{"compound": "HfZr3C4", "space_group": "Cmmm", "method": "r2SCAN meta-GGA", "theoretical band gap Eg [eV]": 0.0}
{"compound": "rhombohedral GaAlO₃", "space_group": "R3m, No. 160", "experiment": "GaAlO3 (alloy, R-3c): band gap = 6.45 eV (film, XPS energy-loss onset)", "method": "HSE06@PBE", "theoretical band gap Eg [eV]": 3.6}
{"compound": "tetragonal RbAuBr₃", "space_group": "I4/mmm, No. 139", "method": "HSE06 hybrid DFT", "theoretical band gap Eg [eV]": 0.8}
{"compound": "orthorhombic La₄O₄Se₃", "space_group": "Amm2, No. 38", "experiment": "band gap = 1.9 eV (powder, diffuse reflectance)", "method": "DD-r2SCANH with spin-orbit coupling", "theoretical band gap Eg [eV]": 2.5}
{"compound": "cubic BaPb₃", "space_group": "Pm-3m, No. 221", "system": "spin polarisation off", "experiment": "BaPb3 (R-3m): band gap = 0 eV (a metal, no gap)", "method": "r2SCAN+rVV10", "theoretical band gap Eg [eV]": 0.0}
{"compound": "LaCl", "space_group": "R-3m", "method": "r2SCAN+rVV10", "theoretical band gap Eg [eV]": 0.0}
{"compound": "trigonal GaAl₂PAs₂", "space_group": "P3m1, No. 156", "method": "WC", "theoretical band gap Eg [eV]": 1.1}
{"compound": "hexagonal tungsten disulfide", "space_group": "P6₃/mmc, No. 194", "system": "under biaxial strain of +0.8% in the (0001) plane", "experiment": "unstrained WS2 (2H, P63/mmc): band gap = 1.35 eV", "method": "GGA-PBE", "theoretical band gap Eg [eV]": 0.9}
{"compound": "cubic HoPt₄Sb", "space_group": "F-43m, No. 216", "method": "r2SCAN meta-GGA", "remark": "4f levels left out", "theoretical band gap Eg [eV]": 0.0}
{"compound": "rhombohedral Bi₂GeSe₄", "space_group": "R-3m, No. 166", "method": "HSE06 hybrid DFT", "theoretical band gap Eg [eV]": 0.9}
{"compound": "ceria (CeO2)", "space_group": "Fm-3m", "experiment": "band gap = 3.15 eV", "method": "HSE06 hybrid DFT", "theoretical band gap Eg [eV]": 3.5}
{"compound": "PtF4", "space_group": "Cmce", "method": "HSE06 hybrid DFT", "theoretical band gap Eg [eV]": 1.9}
{"compound": "LuScO3", "space_group": "Cmcm", "method": "HSE06 hybrid DFT", "theoretical band gap Eg [eV]": 4.0}
{"compound": "Mg(IO3)2", "space_group": "P21", "method": "HSE06 hybrid DFT", "theoretical band gap Eg [eV]": 5.1}
{"compound": "monoclinic CsAg₂Sc₃Te₆", "space_group": "C2/m, No. 12", "method": "HSEsol", "theoretical band gap Eg [eV]": 0.9}
{"compound": "zinc blende aluminum arsenide", "system": "under biaxial strain of +1.6% in the (111) plane", "experiment": "unstrained AlAs (zincblende, F-43m): band gap = 2.15 eV (300 K, indirect)", "method": "HSE03", "theoretical band gap Eg [eV]": 1.8}
{"compound": "trigonal GaBPSb", "space_group": "P3m1, No. 156", "system": "pressurized to 3 GPa", "method": "HSE06@PBE", "theoretical band gap Eg [eV]": 1.3}
{"compound": "hexagonal cesium germanium trichloride", "space_group": "P6₃mc, No. 186", "method": "HSEsol", "theoretical band gap Eg [eV]": 4.7}
{"compound": "monoclinic Zn₂Sb₃I", "space_group": "C2/c, No. 15", "method": "HSE06 hybrid DFT", "theoretical band gap Eg [eV]": 1.7}
{"compound": "GeF2", "space_group": "P212121", "method": "HSE06 hybrid DFT", "theoretical band gap Eg [eV]": 5.3}
{"compound": "CsCl-type LaZn", "space_group": "Pm-3m", "experiment": "band gap = 0 eV (B2, a metal, no gap)", "method": "rSCAN", "theoretical band gap Eg [eV]": 0.0}
{"compound": "monoclinic RaSiI₆", "space_group": "C2/c, No. 15", "method": "HSE06 hybrid DFT", "theoretical band gap Eg [eV]": 1.4}
{"compound": "monoclinic CuSe₂Cl", "space_group": "P2₁/c, No. 14", "experiment": "optical gap = 1.6 eV (single crystal, 298 K, spectral reflectance)", "method": "HSE06 hybrid DFT", "theoretical band gap Eg [eV]": 1.6}
{"compound": "antifluorite sodium sulphide", "space_group": "Fm-3m, No. 225", "system": "under biaxial strain of +2% in the (001) plane", "method": "HSE06@PBE", "theoretical band gap Eg [eV]": 3.4}
{"compound": "perovskite CsCaH3", "space_group": "Pm-3m", "method": "HSE06 hybrid DFT", "theoretical band gap Eg [eV]": 4.3}
{"compound": "CsIBr2", "space_group": "Cmcm", "method": "r2SCAN+rVV10", "theoretical band gap Eg [eV]": 2.0}
{"compound": "Cs2GeBr2F4", "space_group": "I4/mmm", "method": "DD-RSH-CAM with spin-orbit coupling", "theoretical band gap Eg [eV]": 7.3}
{"compound": "rhombohedral ordered AlIn₀.₅Ga₀.₅O₃", "space_group": "R3, No. 146", "method": "GW (G0W0@PBE)", "theoretical band gap Eg [eV]": 5.1}
{"compound": "Rb2TiWO6", "space_group": "R3m", "method": "HSE06 hybrid DFT", "theoretical band gap Eg [eV]": 3.9}
{"compound": "orthorhombic PbCrSe₂", "space_group": "Cmcm, No. 63", "method": "r2SCAN meta-GGA", "theoretical band gap Eg [eV]": 1.0}
{"compound": "monoclinic ordered Ge₀.₁₂₅Si₀.₈₇₅", "space_group": "Pm, No. 6", "method": "GFN1-xTB (tight binding)", "theoretical band gap Eg [eV]": 0.3}
{"compound": "ThPI", "space_group": "R-3m", "method": "HSE06 hybrid DFT", "theoretical band gap Eg [eV]": 1.8}